Q: What does DFT-PBEsol give for the tin silicide SnSi2 (I4_1/amd)?
A: The orientation-averaged linear thermal expansion coefficient αL(300 K) is 12.31 ppm/K, the overall Grueneisen parameter (T = 300 K) is 1.433, the isobaric heat capacity at 300 K is 70.80 J/(mol K) and the standard entropy at 298.15 K is 100.35 J/(mol K).

Q: What does DFT-PBEsol give for the potassium tin phosphide KSnP (P6_3mc)?
A: The standard entropy at 298.15 K is 113.22 J/(mol K).

Q: What does PET-OMAD-S (machine-learned potential) give for the gallium phosphide GaP?
A: The orientation-averaged linear thermal expansion coefficient αL(300 K) is 4.852 ppm/K, the overall Grueneisen parameter (T = 300 K) is 0.631, the isobaric heat capacity at 300 K is 44.02 J/(mol K) and the standard entropy at 298.15 K is 54.18 J/(mol K).
Experimentally, GaP (F-43m) has a linear thermal expansion coefficient of 5.3 10⁻⁶/K (zincblende, single crystal, 300 K, n-type, 1-8e16 cm-3), a Grüneisen parameter of 0.76 (high-temperature value, thermal expansion), a heat capacity of 44.2 J/(mol K) (300 K) and a standard entropy of 51 J/(mol K) (cubic).

Q: What does DFT-PBEsol give for Ta2AlB6 (R-3m)?
A: The orientation-averaged linear thermal expansion coefficient αL(300 K) is 6.812 ppm/K, the overall Grueneisen parameter (T = 300 K) is 1.780, the isobaric heat capacity at 300 K is 147.42 J/(mol K) and the standard entropy at 298.15 K is 130.23 J/(mol K).

Q: What does PBEsol, harmonic, at constant volume give for TiSiAs (P4/nmm)?
A: The constant-volume heat capacity at 298 K (PBEsol, harmonic approximation) is 66.0 J/(mol K).

Q: What does PBEsol+DMFT at 600 K with a fixed double counting give for spinel MgTi2S4 (double counting: fixed, kelvin: 600)?
A: The magnetic-ion contribution to the states at the poorer edge of the DMFT gap (0 if there is no gap or a wide band sets it) is 0.0 % and the electronic heat capacity coefficient by DMFT is 35.7 mJ/(mol K²).

Task: estimate the DFT-PBEsol result for Li (Fm-3m).
Answer: orientation-averaged linear thermal expansion coefficient αL(300 K) 38.24 ppm/K, overall Grueneisen parameter (T = 300 K) 0.833, isobaric heat capacity at 300 K 23.57 J/(mol K) and standard entropy at 298.15 K 26.68 J/(mol K)
In experiments on Li (Im-3m), the linear thermal expansion coefficient is 47 10⁻⁶/K (polycrystal, 273 to 373 K), the Grüneisen parameter is 0.9 (298 K) and the standard entropy is 29.12 J/(mol K) (298.15 K). In experiments on Li (bcc, Im-3m), the heat capacity is 24.8 J/(mol K) (298 K).

Q: What does DFT-PBEsol give for TiCuAl intermetallic (I4mm)?
A: The standard entropy at 298.15 K is 83.76 J/(mol K).

Q: What does PET-OMAD-S (machine-learned potential) give for matlockite-type BaFBr (P4/nmm)?
A: The lowest q = 0 optical phonon frequency ν_opt (minus sign if imaginary) is 70.80 cm⁻¹, the orientation-averaged linear thermal expansion coefficient αL(300 K) is 25.18 ppm/K, the overall Grueneisen parameter (T = 300 K) is 1.856, the isobaric heat capacity at 300 K is 74.88 J/(mol K) and the standard entropy at 298.15 K is 121.38 J/(mol K).

Task: estimate the PET-OMAD-S (machine-learned potential) result for half-Heusler HfNiSn.
Answer: orientation-averaged linear thermal expansion coefficient αL(300 K) 8.402 ppm/K, overall Grueneisen parameter (T = 300 K) 1.465, isobaric heat capacity at 300 K 71.70 J/(mol K) and standard entropy at 298.15 K 101.79 J/(mol K)

Task: estimate the DFT-PBEsol result for Sr4Te3Se (Pm-3m).
Answer: orientation-averaged linear thermal expansion coefficient αL(300 K) 16.32 ppm/K, overall Grueneisen parameter (T = 300 K) 1.568, isobaric heat capacity at 300 K 199.92 J/(mol K) and standard entropy at 298.15 K 361.44 J/(mol K)

Task: estimate the DFT-PBEsol result for the lithium copper phosphide Li2CuP (P6_3/mmc).
Answer: lowest q = 0 optical phonon frequency ν_opt (minus sign if imaginary) 69.14 cm⁻¹, orientation-averaged linear thermal expansion coefficient αL(300 K) 16.37 ppm/K, overall Grueneisen parameter (T = 300 K) 1.127, isobaric heat capacity at 300 K 86.52 J/(mol K) and standard entropy at 298.15 K 92.56 J/(mol K)

Task: estimate the DFT-PBEsol result for the sodium yttrium selenide NaYSe2 (R-3m).
Answer: lowest q = 0 optical phonon frequency ν_opt (minus sign if imaginary) 123.1 cm⁻¹, orientation-averaged linear thermal expansion coefficient αL(300 K) 18.26 ppm/K, in-plane (⊥ c) coefficient of linear thermal expansion at 300 K 13.62 ppm/K, αc at 300 K 27.53 ppm/K, overall Grueneisen parameter (T = 300 K) 1.390 and isobaric heat capacity at 300 K 98.16 J/(mol K)

Q: What does r2SCAN, harmonic give for double perovskite Sr2AlNbO6?
A: The r2SCAN first phonon gap ω_top/ω_bottom (no gap = 1) is 1.17, the DFT-r2SCAN zero point energy is 65.3 meV atom⁻¹ and the r2SCAN phonon entropy Sph(298 K) is 199 J/(mol K).

Q: What does DFT-PBEsol give for Sr2TeS (P4/mmm)?
A: The orientation-averaged linear thermal expansion coefficient αL(300 K) is 19.29 ppm/K, the overall Grueneisen parameter (T = 300 K) is 1.913, the isobaric heat capacity at 300 K is 100.08 J/(mol K) and the standard entropy at 298.15 K is 168.76 J/(mol K).

Task: estimate the DFT-PBEsol result for LaZn intermetallic (Pm-3m).
Answer: orientation-averaged linear thermal expansion coefficient αL(300 K) 11.44 ppm/K, overall Grueneisen parameter (T = 300 K) 1.097, isobaric heat capacity at 300 K 50.96 J/(mol K) and standard entropy at 298.15 K 95.96 J/(mol K)

Q: What does PET-OMAD-S (machine-learned potential) give for NaCl-type NaBr (at 2 GPa)?
A: The orientation-averaged linear thermal expansion coefficient αL(300 K) is 29.77 ppm/K, the overall Grueneisen parameter (T = 300 K) is 1.645, the isobaric heat capacity at 300 K is 50.32 J/(mol K) and the standard entropy at 298.15 K is 80.68 J/(mol K).
Measurements on NaBr (Fm-3m) at ambient pressure find a standard entropy of 20.1 cal/(mol K) (298 K, heat capacity integration). Measurements on NaBr (NaCl structure, Fm-3m) at ambient pressure find a Grüneisen parameter of 1.65 (from thermal data). Measurements on NaBr (cubic, Fm-3m) at ambient pressure find a linear thermal expansion coefficient of 41.8 10⁻⁶/K (single crystal) and a heat capacity of 51.92 J/(mol K) (single crystal).

Q: What does r2SCAN, harmonic give for Ba2Cd(BO3)2 (R-3m)?
A: The r2SCAN first phonon gap ω_top/ω_bottom (no gap = 1) is 1.59, the DFT-r2SCAN zero point energy is 79.7 meV atom⁻¹, the r2SCAN phonon entropy Sph(298 K) is 251 J/(mol K) and the molar heat capacity at constant volume at 298 K (harmonic, r²SCAN) is 195 J/(mol K).

Q: What does DFT-PBEsol give for hexagonal Ag2O (P-3m1)?
A: The standard entropy at 298.15 K is 107.13 J/(mol K).
Measurements on Ag2O (Pn-3m) find a standard entropy of 121.3 J/(mol K) (298.15 K).

Task: estimate the DFT-PBEsol result for the scandium titanium nitride ScTiN2 (P4/mmm).
Answer: orientation-averaged linear thermal expansion coefficient αL(300 K) 7.458 ppm/K, overall Grueneisen parameter (T = 300 K) 1.863, isobaric heat capacity at 300 K 75.24 J/(mol K) and standard entropy at 298.15 K 58.32 J/(mol K)

Q: What does PET-MAD, by thermodynamic integration give for CaMg2 intermetallic (P6_3/mmc)?
A: The melting temperature Tm calculated with a foundation potential is 1076 K, the heat of fusion by a universal potential is 48.0 kJ/mol and the ΔV_fus/V from a universal MLIP is 5.3 %.
Experiment gives it a melting point of 714 °C (C14).

Q: What does PET-OMAD-S (machine-learned potential) give for antifluorite Li2S (Fm-3m) (at 15 GPa)?
A: The lowest q = 0 optical phonon frequency ν_opt (minus sign if imaginary) is 498.8 cm⁻¹, the orientation-averaged linear thermal expansion coefficient αL(300 K) is 12.73 ppm/K, the overall Grueneisen parameter (T = 300 K) is 1.373, the isobaric heat capacity at 300 K is 54.87 J/(mol K) and the standard entropy at 298.15 K is 42.90 J/(mol K).
Experimentally, Li2S (cubic, Fm-3m) at ambient pressure has a standard entropy of 63 J/(mol K).

Task: estimate the r2SCAN, harmonic result for the thulium rhodium boride TmRh3B2 (P6/mmm).
Answer: r2SCAN first phonon gap ω_top/ω_bottom (no gap = 1) 1, DFT-r2SCAN zero point energy 45.1 meV atom⁻¹ and r2SCAN phonon entropy Sph(298 K) 177.0 J/(mol K)

Task: estimate the PBEsol, harmonic result for the potassium palladium selenide K2Pd3Se4 (Fmmm).
Answer: ω_upper/ω_lower for the first phonon band gap (PBEsol, 1 if none) 1.2, PBEsol zero-point energy 24.4 meV atom⁻¹ and phonon entropy at 298 K calculated with the PBEsol functional 371.7 J/(mol K)